{"compound": "MgN₅Ti₄", "space_group": "Immm", "system": "pH: 7", "method": "a Pourbaix diagram (r2SCAN+rVV10, with tabulated energies of ions and oxides)", "energy above the Pourbaix hull at pH = 7 and E = 1.23 V [eV atom⁻¹]": 3.22, "fraction of non-O, non-H atoms dissolved or released as gas at pH 7 and 1.23 V [%]": 60, "volume of O-bearing solid corrosion products normalized to the volume of material consumed (pH 7, 1.23 V)": 1.3}